{"compound": "IrEuGe3", "space_group": "I4mm", "method": "r2SCAN", "total magnetic moment per atom [μB per atom]": 0.00, "measured": "saturation moment per atom 1.4 μB (single crystal, in a saturating field, high-field magnetization)"}
{"compound": "Fe4KO7", "space_group": "P312", "method": "r2SCAN+U", "formation energy per atom [eV/atom]": -1.65}
{"compound": "OsTc2C", "space_group": "P3m1", "method": "r2SCAN", "G [GPa]": 243, "modulus of elasticity in tension [GPa]": 602}
{"compound": "Al4RhLaSi2", "space_group": "P4/mmm", "method": "r2SCAN", "ρ_calc [g cm⁻³]": 4.64, "cohesive energy (E_coh) [eV/atom]": 4.82, "density of states at the Fermi energy [per eV per atom]": 0.30}
{"compound": "TiCa2O4", "space_group": "I4/mmm", "method": "r2SCAN", "total magnetic moment per atom [μB per atom]": 0.00}
{"compound": "antifluorite Li2O", "method": "PET-MAD-S 1.6 (machine-learned potential)", "softest optical mode frequency at q = 0 (negative if unstable) [cm⁻¹]": 464.6}
{"compound": "Bi2Te2S", "space_group": "R3m", "system": "sheet, 1 layer", "method": "SevenNet-l3i5+D3(BJ) (machine-learned potential)", "energy of cleavage [J m-2]": 0.44}
{"compound": "HfNiS2Br2", "space_group": "R-3m", "method": "HSE06+D3", "theoretical minimum direct energy gap [eV]": 2.65, "ρ_calc [g cm⁻³]": 5.72}
{"compound": "CdCl2-type CoCl2", "space_group": "R-3m", "system": "sheet, 4 layers", "method": "vdW-DF-cx", "energy of cleavage [J m-2]": 0.29}
{"compound": "scheelite NbLaO4", "method": "PBE0", "theoretical minimum direct energy gap [eV]": 6.70, "ρ_calc [g cm⁻³]": 5.80, "measured": "NbLaO4 (monoclinic fergusonite, C2/c): band gap 4.35 eV (powder, UV-vis diffuse reflectance); NbLaO4 (monoclinic, C2/c): density 5.906 g/cm³ (powder, X-ray density, XRD unit cell)"}
{"compound": "NiCoF6", "space_group": "R-3", "method": "HSE06", "atomic volume [Å³ per atom]": 11.4}
{"compound": "orthorhombic FeS2", "system": "neutral S_{Fe} defect, 24-atom cell, S-rich", "method": "MACE-MPA-0+D3(BJ) (machine-learned potential)", "formation energy [eV]": 2.25}